First-principles data

When CeS (Fm-3m) is measured, the ordered moment is 0.57 μB (for Ce).
Q: What does DFT-r2SCAN give for CeS (space group Fm-3m)?
A: The Ce spin moment is 1.02 Bohr magnetons.

Q: What does DFT-PBEsol give for CsCeCdSe3 (space group Cmcm)?
A: The Ce spin moment is 0.96 Bohr magnetons.